Crystal  Symmetry  System  expt.  Method  Remark  Result
orthorhombic CaZn$_2$  Imma  -  -  revPBE+D3  -  compression modulus 52 GPa
Li2SrGeS4  I-42m  Sb on Ge's site  -  r²SCAN with HSE06 band edges  -  number of unpaired electrons (q = +1) 0.00; number of unpaired electrons (q = 0) 1; number of unpaired electrons (q = -1) 0.00
NbFeAl2  P4/mmm  -  -  r2SCAN meta-GGA  -  ħω_p 3.86 eV; RMS Fermi velocity 4.06 ×10⁵ m/s; bulk resistivity × electron mean free path 15.6 ×10⁻¹⁶ Ω m²; ħω_p,min 2.91 eV; largest principal value of ω$_p$ 4.26 eV; ρλ along the most favorable axis 13.2 ×10⁻¹⁶ Ω m²
rhombohedral Ag$_2$Cl$_8$Mn$_3$  R$\bar{3}$m  -  -  HSE06 hybrid DFT  -  calculated energy gap 4.33 eV
monoclinic Cl$_5$MgMnRb  C2/c  -  -  r²SCAN+U+rVV10  -  Rb-site V$_{zz}$ 4.11 ×10²¹ V/m²; η of the EFG at Rb 0.44; absolute value of the nuclear quadrupole coupling constant of rubidium 13.3 MHz; highest pure quadrupole resonance frequency of rubidium 6.84 MHz; Mg-site V$_{zz}$ -1.37 ×10²¹ V/m²; η of the EFG at Mg 0.62
trigonal Ga$_3$Ge$_2$NbO$_{14}$Sr$_3$  P321  at 600 K  -  r2SCAN meta-GGA  -  lattice thermal conductivity 1.3 W/m-K; isotopically pure lattice thermal conductivity 1.3 W/m-K; lattice thermal conductivity at a grain size of 100 nm 1.2 W/m-K; lattice thermal diffusivity 0.46 mm²/s; constant-volume volumetric heat capacity ρc_v 2.81 MJ/(m³ K); heat-capacity-weighted anharmonic linewidth (% of frequency) 6.8
orthorhombic Ba$_4$OZn  Cmcm  (100) facet  -  r2SCAN meta-GGA  -  specific surface energy 0.30 J/m²
TiGeO4  P-421m  -  -  r²SCAN+rVV10  -  shear elastic modulus 131 GPa; elastic modulus 335 GPa
cubic AlNb$_6$Rh  Pm$\bar{3}$  -  -  r2SCAN meta-GGA  -  Nb-site V$_{zz}$ 9.30 ×10²¹ V/m²; η of the EFG at Nb 0.48; absolute value of the nuclear quadrupole coupling constant of niobium 71.9 MHz; highest pure quadrupole resonance frequency of niobium 11.8 MHz; Rh-site V$_{zz}$ 0.00 ×10²¹ V/m²; Al-site V$_{zz}$ 0.00 ×10²¹ V/m²
hexagonal close-packed Zn  -  -  volume 15.21 Å³/atom (diffraction)  SCAN  -  mean atomic volume 14.2 Å³ per atom
tetragonal CoGa$_2$Ni  P4/mmm  P4/mmm order with 11% unlike pairs  -  HSE06 hybrid DFT  -  electronic density of states near the Fermi level (within about 0.4 eV) 0.306 states/eV per atom; spin polarisation near the Fermi level -15.75 %; maximum spin magnetic moment on a single atom 1.279 Bohr magnetons
monoclinic MgPd$_2$Pt$_4$  C2/m  -  -  r2SCAN meta-GGA  -  N(E$_F$) 1.10 per eV per atom
hexagonal Kr  P6$_3$/mmc  at 2 GPa  Kr (solid, Fm-3m) at ambient pressure: exciton binding energy 1.5 eV (single crystal, n=1 Frenkel exciton), refractive index 1.367 (at 589 nm, 67 K)  HSE06+BSE  -  electron–hole binding energy of the lowest direct excitonic state 1.199 eV; optical gap (lowest bright exciton) 7.651 eV; refractive index at λ = 589 nm from the Bethe–Salpeter equation 1.615
NaCdI3  C2/m  on the lattice of AgCdI3  -  SevenNet-0+D3(BJ) (machine-learned potential)  -  wavenumber of the lowest-lying optical phonon at the Brillouin zone centre (negative if imaginary) -41.33 cm-1
Hf  P63/mmc  -  -  r2SCAN meta-GGA  -  width of the hyperbolic region 0.00 eV; average interband ε₂ between 800 and 2500 nm 39
Al2GeSe  I-42d  Ge on Se's site  -  DD-RSH-CAM  -  (0/-) level relative to the valence band maximum 0.73 eV; (0/-) level's depth below the conduction band minimum 1.16 eV; (-/2-) level relative to the valence band maximum 1.11 eV; (-/2-) level's depth below the conduction band minimum 0.78 eV
monoclinic Cl$_3$GaIn  P2$_1$/c  -  -  r²SCAN+rVV10  -  In-site V$_{zz}$ 3.20 ×10²¹ V/m²; η of the EFG at In 0.69; absolute value of the nuclear quadrupole coupling constant of indium 59.7 MHz; highest pure quadrupole resonance frequency of indium 9.56 MHz; Ga-site V$_{zz}$ -9.71 ×10²¹ V/m²; η of the EFG at Ga 0.16
tetragonal Ba$_3$Ca$_{12}$Mg  P4/mmm  -  -  r2SCAN meta-GGA  metallic, and in good metals electrons carry most of the heat  B/G 2.42; speed of sound (longitudinal) 3.32 km s⁻¹; v$_t$ 1.72 km s⁻¹; mean sound velocity v$_m$ 1.92 km s⁻¹; Debye characteristic temperature 160 K; minimum phonon thermal conductivity 0.30 W/m-K
hexagonal Pt$_9$Sc$_5$Si$_7$  P$\bar{6}$  -  -  r2SCAN meta-GGA  -  shear elastic modulus 82.7 GPa; elastic modulus 215 GPa; Poisson ratio 0.30; crystallographic density D$_x$ 10.8 g/cm3; bulk modulus (K) 177 GPa; universal anisotropy 0.04
hexagonal AuGa$_3$Ge$_2$La$_3$  P$\bar{6}$2m  (10$\bar{1}$0) facet, 6.3 Å film  -  HISS  -  electronic density of states near the Fermi level (within about 0.2 eV) 0.255 states/eV per atom
orthorhombic Pd$_3$Zr$_5$  Pmmm  -  -  r2SCAN meta-GGA  -  mean Bader charge on zirconium atoms 0.99 e; mean Bader charge on palladium atoms -1.50 e
Ba2Au4ZnSn3  P-4m2  -  -  r2SCAN meta-GGA  -  ħω_p 4.39 eV; RMS Fermi velocity 6.80 ×10⁵ m/s; bulk resistivity × electron mean free path 18.6 ×10⁻¹⁶ Ω m²; ħω_p,min 3.65 eV; largest principal value of ω$_p$ 4.72 eV; ρλ along the most favorable axis 16.0 ×10⁻¹⁶ Ω m²
cubic Rh$_2$TaZn  Fm$\bar{3}$m  -  -  r2SCAN meta-GGA  -  enthalpy of formation -0.60 eV atom⁻¹
Ba2SiS  Cmcm  -  -  r²SCAN+rVV10  -  elastic stiffness C44 11.3 GPa; elastic stiffness C55 43.3 GPa; elastic stiffness C66 19.0 GPa
tetragonal BNi$_3$  I$\bar{4}$  -  -  r2SCAN meta-GGA  -  elastic stiffness C11 331 GPa; elastic stiffness C12 268 GPa; elastic stiffness C13 194 GPa; elastic stiffness C33 380 GPa; elastic stiffness C44 100 GPa; elastic stiffness C66 118 GPa
Ti2AlC0.5N0.5  P63/mmc  random alloy  -  r2SCAN meta-GGA  -  mean nearest-neighbor Ti–C bond distance 2.10 angstrom; mean nearest-neighbor Ti–N bond distance 2.08 angstrom
orthorhombic La$_3$MoO$_7$  P2$_1$2$_1$2$_1$  -  -  r²SCAN+U  -  La a-axis RMS displacement at 298 K 0.083 angstrom; r.m.s. amplitude of vibration of lanthanum parallel to the b axis at 298 K 0.071 angstrom; root-mean-square displacement of lanthanum along the c axis at 298 K 0.070 angstrom; Mo a-axis RMS displacement at 298 K 0.069 angstrom; r.m.s. amplitude of vibration of molybdenum parallel to the b axis at 298 K 0.056 angstrom; root-mean-square displacement of molybdenum along the c axis at 298 K 0.060 angstrom
hexagonal KLiO$_4$S  -  neutral $\mathrm{Vac_{Li}}$, 42-atom cell  -  revTPSS  -  net μ$_{spin}$ per cell 1 Bohr magnetons; maximum spin magnetic moment on a single atom 0.084 Bohr magnetons
orthorhombic BiClO$_3$Se  P2$_1$2$_1$2$_1$  -  -  r2SCAN meta-GGA  -  bismuth 6s occupation number per atom 1.9; Bi 6s-band center vs. VBM (occupied states) -8.07 eV; bismuth 6p occupation number per atom 1.3; Bi 6p-band center vs. VBM (occupied states) -3.43 eV; selenium 4p occupation number per atom 2.1; Se 4p-band center vs. VBM (occupied states) -4.56 eV
Ba$_3$Nb$_2$O$_8$(0001) on top of AlN(10$\bar{1}$0)  -  -  -  r²SCAN+rVV10 with HSE06 band edges  -  barrier height for holes going from Ba$_3$Nb$_2$O$_8$ to AlN -3.69 eV
GdTaO$_4$(001) contacted by Na(110)  -  -  -  r²SCAN+rVV10 with HSE06 band edges  this method failed a lab check: a barrier's change between two metals on one substrate; 4f levels left out  electron Schottky barrier 0.40 eV; hole Schottky barrier 5.20 eV
Sc2AsTe  P63/mmc  -  -  r2SCAN meta-GGA  -  mean Bader charge on scandium atoms 1.61 e; mean Bader charge on arsenic atoms -1.88 e; mean Bader charge on tellurium atoms -1.33 e